Simulation summary

Within HSE06, lithium hydrazinium fluoroberyllate (LiBeN2H5F4) (space group Pna21, No. 33) is found to have a calculated minimum direct band gap of 7.53 eV and a calculated energy gap including spin-orbit interaction of 7.53 eV.
C9H3Co2FO6 (space group C2/c, No. 15) was studied in HSE06, where its calculated minimum direct band gap equals 4.30 eV.
Tl2CaP4O12 (space group I-4) was studied in HSE06, where its calculated minimum direct band gap equals 5.87 eV, its calculated energy gap including spin-orbit interaction equals 5.17 eV and its calculated lowest direct energy gap with spin–orbit effects equals 5.47 eV.
Ruddlesden-Popper Zr2Ba3S7 (space group P42/mnm, No. 136) was studied in HSE06, where its calculated minimum direct band gap equals 1.66 eV. Measurements on it find a band gap of 1.28 eV (single crystal, 295 K, photoluminescence peak).
lithium orthotantalate (Li3TaO4) (space group P2/c, No. 13) was studied in r²SCANh, where its calculated minimum direct band gap equals 6.14 eV, its density equals 5.97 g/cm^3 and its energy relative to the most stable decomposition products equals -24 meV/atom. Experiment gives Li3TaO4 (alloy, Fm-3m) a smallest direct gap of 4.95 eV (diffuse reflectance).
UNi2Rb2S4 (space group C2/m, No. 12) was studied in HSE06, where its calculated minimum direct band gap equals 1.47 eV.
PaBaRbSe4 (space group I4mm, No. 107) was studied in HSE06, where its calculated minimum direct band gap equals 2.02 eV, its calculated energy gap including spin-orbit interaction equals 1.54 eV and its calculated lowest direct energy gap with spin–orbit effects equals 1.79 eV.
Within r²SCAN+U, double perovskite barium nickel tungstate is found to have a calculated minimum direct band gap of 3.70 eV. In experiments on it, the band gap is 3.2 eV (powder, UV-visible diffuse reflectance).